Calculated properties

formula  symmetry  system  expt.  method  remark  result
spinel Y₂MgS₄  -  Y monovacancy (V_Y)  -  r2SCAN with HSE06 band edges  further charges may be stable  (+/3+) transition level above the valence band 0.52 eV; (+/3+) transition level below the conduction band 2.26 eV
clinohedrite (CaZnSiO₄·H₂O)  -  -  -  r2SCAN  -  rms vibrational amplitude of O in the a direction at 298 K 0.092 Å; r.m.s. amplitude of vibration of oxygen parallel to the b axis at 298 K 0.094 Å; 298 K rms displacement ⟨u_c²⟩^(1/2) of oxygen atoms 0.095 Å
Y2Pd6B  R-3m  -  -  r2SCAN  -  plasma energy 3.28 eV; rms Fermi velocity ⟨v_F²⟩^(1/2) 5.18 ×10⁵ m/s; electrical resistivity times electron MFP 25.0 ×10⁻¹⁶ Ω m²; lowest Drude plasma frequency 3.13 eV; maximum plasma frequency 3.58 eV; ρ_0λ along the best axis 21.7 ×10⁻¹⁶ Ω m²
CsPbCl₂Br  P4/mbm  -  CsPbCl2Br (alloy, Pnma): band gap 2.88 eV  SCAN+rVV10  -  calculated VBM–CBM gap 2.28 eV
Ba₂PbBr₃I₃  P6̄2c  -  -  PBEsol  -  energy per atom referenced to the P6̄2m atomic arrangement -0.825 meV atom⁻¹
HfGeO₄  Cmmm  -  -  PBEsol  -  transverse elastic wave velocity in the polycrystal 3.808 km s⁻¹; Debye temperature from elastic constants 569.6 K
Ba7Au4P  Cm  -  -  r2SCAN  -  Ba-5d N(E_F) per eV per Ba atom 0.77; Au-5d N(E_F) per eV per Au atom 0.023; P-3p N(E_F) per eV per P atom 0.30
CdMn₃I₈  R3̄m  -  -  HSE06  -  largest sphere-integrated Mn moment magnitude 4.63 μ_B
amorphous Hf₁₆.₆₇O₆₆.₆₇Si₁₆.₆₇  -  Ca on the Hf site (Ca_Hf), avg. over sites  -  HSE06  this method missed its lab check; a learned potential made the glass  vertical transition level (-1 → -2) relative to the valence band maximum 3.72 eV; vertical (Franck–Condon) -1 → -2 transition level below the CBM 2.22 eV
RbScSiO₄  P2₁/m  -  -  r2SCAN  -  energy separation ΔE to the next valence band 0.14 eV
Sr₃Hf₂ZrAs₆  C2/m  -  -  r2SCAN  -  elastic stiffness C11 136 GPa; elastic stiffness C12 35.6 GPa; elastic stiffness C13 46.7 GPa; elastic stiffness C22 136 GPa; elastic stiffness C23 47.0 GPa; elastic stiffness C33 133 GPa
CrNi₉Sb₂  P4/mmm  -  -  r2SCAN  -  Cr-3d N(E_F) per eV per Cr atom 1.58; Ni-3d N(E_F) per eV per Ni atom 0.68; Sb-5s N(E_F) per eV per Sb atom 0.022; Sb-5p N(E_F) per eV per Sb atom 0.27